Computed values

Q: What does HSE06 hybrid DFT give for ordered Ca₀.₈Sr₀.₂Te in R-3m?
A: The calculated band gap Eg is 2.3 eV.

Q: What does M05 give for ZnTe in P6₄22?
A: The calculated band gap Eg is 1.9 eV.
Experimentally, ZnTe (F-43m) has a band gap of 2.29 eV (298 K).

Task: estimate the HSE06 hybrid DFT result for RbAg(SO₄)₂ in C2/m.
Answer: calculated band gap Eg 1.7 eV

Q: What does DD-r²SCANH with spin-orbit coupling give for CsLaZnTe₃ in Cmcm?
A: The calculated band gap Eg is 2.5 eV.
Experimentally, it has a band gap of 2.12 eV (orthorhombic, approximate).

Task: estimate the HSE06 hybrid DFT result for Rb3Sr2RhO6 in C2/m.
Answer: calculated band gap Eg 1.6 eV

Task: estimate the HSE06 hybrid DFT result for a randomly mixed alloy of Al₄C₂.₆₂₅Si₀.₃₇₅ in R-3m (remark: The cell didn't keep the structure that is given, since its atoms lie 0.31 Å (rms) from their sites, so its values are those of a distorted form).
Answer: calculated band gap Eg 1.4 eV

Task: estimate the r2SCAN meta-GGA result for Ba3Rh2In2 in Pbcm.
Answer: calculated band gap Eg 0.0 eV

Task: estimate the HSE06 hybrid DFT result for K₂CeU₂S₆ in C2/m.
Answer: calculated band gap Eg 0.6 eV

Q: What does WC give for ReOs in Pmma?
A: The calculated band gap Eg is 0.0 eV.

Task: estimate the HSE06 hybrid DFT result for Ga₂Si₂O₇ in P2₁/c.
Answer: calculated band gap Eg 5.8 eV

Q: What does GAM give for the (111) face of Hf₃Si in Pm-3m (9.7 Å thick film)?
A: The calculated band gap Eg is 0.0 eV.

Q: What does HSE06 hybrid DFT give for ErRu₃O₉ in P-3m1 (remark: 4f levels left out)?
A: The calculated band gap Eg is 2.0 eV.

Q: What does HSE06 hybrid DFT give for B1 InN (remark: doubtful)?
A: The calculated band gap Eg is 1.0 eV.
In the lab, InN (wurtzite, P63mc) shows a band gap of 0.7 eV (298 K, approximate).

Task: estimate the WC result for Cs3AuIBr in Imm2.
Answer: calculated band gap Eg 3.3 eV

Q: What does G0W0 with spin-orbit coupling give for BaNbO2N in Pmc21?
A: The calculated band gap Eg is 3.0 eV.
In the lab, BaNbO2N (perovskite, Pm-3m) shows a band gap of 1.7 eV.

Task: estimate the r²SCANh result for GeNb₂O₆ in Cc.
Answer: calculated band gap Eg 2.7 eV

Q: What does HSE06 hybrid DFT give for LiLa₂TcO₆ in P2₁/c?
A: The calculated band gap Eg is 1.5 eV.

Task: estimate the r2SCAN meta-GGA result for RbNaGe₂H₆ in Pm (cell parameters taken from KNaGe₂H₆).
Answer: calculated band gap Eg 2.6 eV

Q: What does DFT-LDA give for BaSrHgSb₂ in Cmc2₁ (remark: doubtful: the gap is so narrow that the bands may be crossed or inverted)?
A: The calculated band gap Eg is 0.0 eV.

Task: estimate the DD-RSH-CAM with spin-orbit coupling result for 1:2 ordered perovskite Ba₃MgNb₂O₉.
Answer: calculated band gap Eg 5.4 eV

Q: What does DFT-LDA give for La₃Cu₃Sb₄ in I-43d (under 6 GPa pressure)?
A: The calculated band gap Eg is 0.2 eV.

Q: What does DFT-LDA give for IrCuZnAl in I-4m2?
A: The calculated band gap Eg is 0.0 eV.

Task: estimate the HSE06 hybrid DFT result for CdZn₃Se₂Te₂ in Cm (+3.6% biaxial (001) strain at constant perpendicular cell length).
Answer: calculated band gap Eg 1.3 eV

Task: estimate the PBE0 result for La3YLu2O9 in P3m1 (+1.5% uniaxial strain along [0001], other dimensions held).
Answer: calculated band gap Eg 6.1 eV